MgIn2Sn2 in P4/mbm
functional: r2SCAN meta-GGA
D(E_F): 0.43 per eV per atom

Heusler Co2TaAl
functional: r2SCAN meta-GGA
ratio of absorption cross-section to particle volume for a small sphere suspended in water at wavelengths of 400 to 700 nm: 4.9 μm²/μm³
ratio of absorption cross-section to particle volume for a small sphere suspended in water at wavelengths of 700 to 1350 nm: 3.9 μm²/μm³

Sr4GaSn3 in Pmm2
functional: r2SCAN meta-GGA
D(E_F) with spin-orbit interaction: 0.27 per eV per atom

C4H7O2N in P21
functional: r²SCAN+rVV10
E_above_hull: 192 meV atom⁻¹
atomization energy per atom: 4.49 eV/atom
density ρ: 1.47 g/cc

LaScIr in P4/nmm
functional: HSE12
computed band gap E_g: 0.00 eV

K2Sc2SnSe6 in C2/m
functional: r²SCAN+rVV10
E(VB) − E(VB−1): 0.00 eV

LaPa3N6 in P21/m
functional: r²SCAN with spin–orbit coupling
spin splitting of the valence band: 0.00 meV
valence-band spin-splitting coefficient α: 0.00 eV Å
spin splitting of the conduction band: 0.00 meV
linear spin-splitting coefficient of the conduction band: 0.00 eV Å

Ca5Mg2 in R-3m
functional: r2SCAN meta-GGA
minimum calcium–magnesium bond distance d_min: 3.39 angstrom

Sc2GeTe in R-3m
functional: r2SCAN meta-GGA
Sc 3d PDOS per atom integrated over occupied states: 1.8
mean energy of the filled scandium 3d states measured from the Fermi level: -2.09 eV
Ge 4s PDOS per atom integrated over occupied states: 1.5
mean energy of the filled germanium 4s states measured from the Fermi level: -8.13 eV
Ge 4p PDOS per atom integrated over occupied states: 3.4
mean energy of the filled germanium 4p states measured from the Fermi level: -1.68 eV

Ba2IrCuAl4 in Amm2, +2.4% isotropic strain within the (100) plane
functional: GGA-PBEsol
cell volume per atom: 23.8 Å³/atom

Ru3Ga in P4/mmm
functional: r2SCAN meta-GGA
largest site-resolved magnetic moment: 0.44 μB
magnetization: 0.00 T
magnitude of the spin polarisation of the Fermi-level density of states: 0.00 %
energy gain of the FM state over the most stable alternative spin configuration: -8 meV per magnetic atom

a-S0.37Ge0.33Se0.3
functional: r²SCAN+rVV10
remark: a learned potential made the glass
harmonic c_V at 100 K: 0.238 J/(g K)
harmonic c_V at 150 K: 0.304 J/(g K)
harmonic c_V at 200 K: 0.342 J/(g K)
harmonic c_V at 250 K: 0.366 J/(g K)
harmonic c_V at 300 K: 0.380 J/(g K)
harmonic c_V at 400 K: 0.396 J/(g K)

YNiGe2 in Cmcm, +1% biaxial strain in the (010) plane
functional: PET-OMAD-S (machine-learned potential)
elastic strain energy: 1.168 meV atom⁻¹
⟨σ_∥⟩ (tension positive): 1.080 GPa

TiMo3S2Se6 in P3m1, neutral S vacancy (site 2 of 2), 48-atom cell, from the pure elements
functional: rVV10
formation enthalpy: 3.42 eV

ordered Cs0.25Rb0.5K0.25H in Cmmm
functional: revPBE0
frequency of the lowest Γ-point optical mode (negative values denote imaginary frequencies): 40.75 cm-1

Na5CoF8 in Cmmm
functional: r²SCAN+U
E_VBM − E_VBM(opposite spin): 0.06 eV
absolute difference between majority- and minority-spin CBM energies: 4.16 eV

Cu2NiO3 in Pmmn
functional: harmonic phonons (r²SCAN, with PBEsol+U's Born charges)
DFT-r2SCAN zero point energy: 57.4 meV atom⁻¹
highest phonon frequency calculated with r2SCAN: 590 cm-1
lowest phonon frequency at cell-doubling wave vectors from r2SCAN (negative values denote imaginary modes): 42 cm-1
ω_upper/ω_lower of the lowest phonon gap (r2SCAN, 1 if none): 1
volumetric lattice heat capacity C_V/V at 298 K from r2SCAN harmonic phonons: 3.463 MJ/(m³·K)

Ni4Pd2O9 in P-3c1
functional: r²SCAN+U
average Ni Bader charge: 1.41 e
average Pd Bader charge: 1.48 e
average O Bader charge: -0.96 e

Te in R-3
functional: HSE06 hybrid DFT
computed band gap E_g: 0.89 eV
lab value: Te (phase not stated): band gap = 0.32 eV (linear extrapolation to 0 K, conductivity and Hall effect)

V9ON8 in P-6m2
functional: r2SCAN meta-GGA
shear elastic modulus: 280 GPa
E: 663 GPa

AgCu2PS4 in Pmn21, Ag on Cu's site, in the growth that favours it most
functional: r²SCAN with HSE06 band edges
remark: further charges may be stable
E_form (E_F at midgap): 0.16 eV

SrNH in Pnma, Si on N's site, in the growth that favours it most
functional: r²SCAN with HSE06 band edges
remark: further charges may be stable
formation energy at the VBM for charge state +2: 2.44 eV
formation energy at the VBM for charge state +1: 3.84 eV
formation energy at the VBM for charge state 0: 5.56 eV
formation energy at the VBM for charge state -1: 7.18 eV

LiHf2S4 in Fd-3m
functional: r²SCAN+rVV10
ω_p (E ∥ a): 2.89 eV
plasma frequency ω_p along b: 2.89 eV
plasma frequency ω_p along c: 2.89 eV
largest principal plasma frequency: 2.89 eV

Nb2CoNi5 in C222
functional: MACE-MPA-0 (machine-learned potential)
bulk modulus B: 225 GPa

Sr2Zn2O2SeS in P3m1, Se vacancy
functional: r²SCAN with HSE06 band edges
unpaired electron count at charge +2: 0.00
unpaired electron count at charge 0: 0.00
unpaired electron count at charge -1: 1

Li2CrSnF6 in P1
functional: HSE06 hybrid DFT
max abs(m) in Cr atomic spheres: 3.08 μB

Na3BiO4 in P2/c
functional: HSE06 hybrid DFT
computed E_g^dir: 2.72 eV
computed band gap with SOC: 2.61 eV
computed lowest direct bandgap including spin-orbit interaction: 2.76 eV
lab value: band gap = 2.61 eV (monoclinic, powder)

InGa2P3 in P3m1, (0001) biaxial strain, ε_∥ = +1.6%, ε_⊥ = 0
functional: DD-PBE0
computed band gap E_g: 1.30 eV

ordered Cd0.6Hg0.4S in R3m, -3% [0001] uniaxial strain
functional: HSE06 hybrid DFT
average lateral strain: 0.896 %

KBe4As3 in P4/mmm
functional: DFT-LDA
bulk modulus B: 53 GPa

elpasolite Rb2KInF6
functional: r2SCAN meta-GGA
V_zz at the Rb nucleus: 0.00 ×10²¹ V/m²
V_zz at the K nucleus: 0.00 ×10²¹ V/m²
V_zz at the In nucleus: 0.00 ×10²¹ V/m²
V_zz at the F nucleus: 5.80 ×10²¹ V/m²
asymmetry parameter of the electric field gradient at F: 0.00

MnSn in P6/mmm
functional: r2SCAN meta-GGA
plasma frequency ω_p: 2.43 eV
Fermi-surface rms average of v_F: 3.27 ×10⁵ m/s
electrical resistivity times electron MFP: 30.4 ×10⁻¹⁶ Ω m²
minimum plasma frequency: 2.19 eV
largest intraband plasma frequency: 2.86 eV
product of bulk resistivity and mean free path (ρ_0λ) along the optimal axis: 25.8 ×10⁻¹⁶ Ω m²